Pt2GaSb (space group P-6m2) | r²SCAN | average volume per atom 18.9 Å³/atom
Na2CuAs (space group Cmcm) | LDA | average volume per atom 19.5 Å³/atom
La2InCd (space group P4/mmm) | r²SCAN | average volume per atom 30.8 Å³/atom
K2NaMoF6 (space group Fm-3m) | r2SCAN+U | average volume per atom 15.3 Å³/atom; vs observed: volume 15.36 Å³/atom (diffraction)
SiGe (space group P-3m1), -1.5% biaxial strain in the (0001) plane | TPSS | average volume per atom 20.6 Å³/atom
Fe5NiPt4 (space group Pmmm) | r²SCAN | average volume per atom 13.4 Å³/atom
LaCu3P2 (space group C2/m) | r²SCAN | average volume per atom 16.4 Å³/atom
LiLuF4 (space group Pnma) | r²SCAN | average volume per atom 10.8 Å³/atom